Simulation summary

At the r2SCAN level, tetragonal CaScPd6 (P4/mmm) shows a formation energy of -0.69 eV per atom.
At the r2SCAN+rVV10 level, tetragonal AgAuGa2Se4 (I-4) shows a formation energy of -0.43 eV per atom.
According to r2SCAN, cubic HfZrW4 (F-43m) has a formation energy of -0.15 eV per atom.
At the r2SCAN level, hexagonal LaCl3 shows a formation energy of -2.79 eV per atom. Experiment gives LaCl3 (P63/m) a formation enthalpy of -1072.2 kJ/mol (298 K).
At the MACE-MPA-0 (machine-learned potential) level, orthorhombic Sc3TiN4 (Cmmm) shows a formation energy of -1.93 eV per atom.
At the PBEsol level, tetragonal NaBaAgHfS4 (P-42c) shows a formation energy of -1.33 eV per atom.
At the r2SCAN level, orthorhombic Ga4Se3 (Pnnm) shows a formation energy of -0.48 eV per atom.
At the MACE-MPA-0+D3(BJ) (machine-learned potential) level, orthorhombic Al2S2BrI (Pmm2) shows a formation energy of -1.17 eV per atom.
According to r2SCAN, sinnerite (Cu6As4S9) has a formation energy of -0.27 eV per atom. As measured, Cu6As4S9 (P1) has a formation enthalpy of -434.7 kJ/mol, or -0.2371 eV/atom (298 K, EMF with Cu+ solid electrolyte).
According to r2SCAN+rVV10, triclinic C6H2N2S2 (P-1) has a formation energy of 0.30 eV per atom.
At the r2SCAN level, monoclinic CaLa2HfO6 (P21/c) shows a formation energy of -3.69 eV per atom.
At the PBEsol level, orthorhombic Ta3VIr2 (Fmm2) shows a formation energy of -0.31 eV per atom.
At the r2SCAN level, tetragonal V3W4Mo (P4/mmm) shows a formation energy of -0.09 eV per atom.
According to r2SCAN, monoclinic K2HgPdF6 (P21/c) has a formation energy of -2.13 eV per atom.
At the r2SCAN+rVV10 level, cubic Ni2SnO4 (Fd-3m) (remark: not the ground state) shows a formation energy of -1.45 eV per atom.
At the r2SCAN+D3(BJ)-ATM level, orthorhombic InGaAl3P5 (Imm2) shows a formation energy of -0.60 eV per atom.
According to BEEF-vdW, monoclinic Hf2WCo3AlGe2 (Pm) (remark: doubtful: it includes the strain energy of another functional's geometry) has a formation energy of -0.32 eV per atom.
At the HSE06 level, In2SnN (P63/mmc) shows a formation energy of 0.36 eV per atom.
According to r2SCAN, LaMoMnSi2 (I-4m2) has a formation energy of -0.53 eV per atom.
According to r2SCAN+SOC, trigonal La3C2 (P-3m1) has a formation energy of -0.24 eV per atom.
According to r2SCAN, Pd11Ag24Te (P1) has a formation energy of -0.08 eV per atom.
At the r2SCAN level, rhombohedral Ir12Ga12Ge16H (R-3m) (nonmagnetic calculation) shows a formation energy of -0.37 eV per atom.
At the r2SCAN level, tetragonal Ni4Ir (I4/m) shows a formation energy of 0.01 eV per atom.
At the r2SCAN level, Zn3MnS4 (P3m1) shows a formation energy of -1.01 eV per atom.